Simulation summary

KCuZnTe2 (potassium copper zinc telluride) [I-4m2] / DD-r2SCANH with spin-orbit coupling / calculated E_gap 2.08 eV
CsMgRhCl6 (cesium magnesium rhodium chloride) [P312] / r2SCAN / calculated E_gap 2.27 eV
intermetallic Ti2Fe4Al3 [R-3m], no spin / r2SCAN / calculated E_gap 0.00 eV
ordered Cd0.5Zn0.5S [Pna21] / HSE06 / calculated E_gap 2.66 eV
TaRhNiZn [I-4m2], (100) surface, 3.9 Å film / r2SCAN+rVV10 / calculated E_gap 0.00 eV
Li6Mg7HfP8 [F-43m] / r2SCANh / calculated E_gap 2.46 eV
trisodium phosphate (Na3PO4) [Pnma] / HSE06+D3(BJ) / calculated E_gap 5.68 eV
intermetallic Sr4Mg3Ag [P4/mmm], (110) facet, 14.3 Å film / vdW-DF3-opt2 / calculated E_gap 0.00 eV
wurtzite zinc telluride / DD-RSH-CAM / calculated E_gap 2.48 eV; vs experimental value: ZnTe (P63mc): band gap 2.3 eV (nanostructure, micro-photoluminescence of single nanowires at room temperature)
CaAl3GaO7 [C2/c], randomly mixed alloy / HSE06 / calculated E_gap 5.41 eV
intermetallic Ba2PtAu [Amm2], at 1.5 GPa / LDA / calculated E_gap 0.00 eV
germanium tetrachloride (GeCl4) [I-42m] / LDA / calculated E_gap 3.82 eV
Ag2CdGeS4 [I-42m] / HSE06 / calculated E_gap 1.71 eV; vs experimental value: Ag2CdGeS4 (Pna21): band gap 2.32 eV (UV/vis/NIR diffuse reflectance)
intermetallic Ni2AuIn [P4/mmm], +1.5% biaxial strain in the (100) plane / LAK / calculated E_gap 0.00 eV
CH3NH3AsO2·H2O [P21] / HSE06 / calculated E_gap 5.15 eV
CsTmZrSe4 (cesium thulium zirconium selenide) [P-1] / r2SCAN+rVV10 (remark: 4f levels left out) / calculated E_gap 1.56 eV
Rb2CuRhF6 (rubidium copper rhodium fluoride) [Fm-3m] / M08-SO / calculated E_gap 6.26 eV
indium manganite (MnInO3) [P63/mmc] / HSE06 / calculated E_gap 2.01 eV
InBiS2 (indium bismuth sulfide) [R-3m], +2.4% biaxial strain in the (0001) plane / LDA / calculated E_gap 0.00 eV
Ca4Al6CrO16 (calcium aluminum chromium oxide) [I-4] / HSE06 / calculated E_gap 4.26 eV
ZrPtSSe3 [Pm] / HISS / calculated E_gap 0.99 eV
Ho3Ni6Ga2 [Im-3m] / r2SCAN (remark: 4f levels left out) / calculated E_gap 0.00 eV
Ca2Au6Si [Fm-3m] / r2SCAN / calculated E_gap 0.00 eV
K2MgCl2I2 [I4/mmm], at 0.5 GPa / GW (G0W0@PBEsol) / calculated E_gap 6.02 eV
plumboselite (Pb3O2(SeO3)) / HSE06 / calculated E_gap 3.58 eV
BaP (barium phosphide) [P-62m], on the lattice of CaP / HSE06 / calculated E_gap 0.63 eV
orthorhombic perovskite cesium calcium iodide / HSE06 / calculated E_gap 5.12 eV
Fr2CdH4 (francium cadmium hydride) [I4/mmm], +3.6% shear strain between [001] and [110] / HSE06 / calculated E_gap 2.28 eV
tantalum pentoxide (Ta2O5) [C2/m], +2% biaxial strain in the (100) plane / HISS+SOC / calculated E_gap 5.45 eV; vs experimental value: unstrained Ta2O5 (phase not stated): band gap 4.0 eV
ZrCr2Al20 [Fd-3m] / r2SCAN / calculated E_gap 0.00 eV
Hg4GeSTe4 [I4mm] / HSE12 / calculated E_gap 0.00 eV
ordered Mg0.5Cd0.5B2 [Pmmm] / HSE06 / calculated E_gap 0.00 eV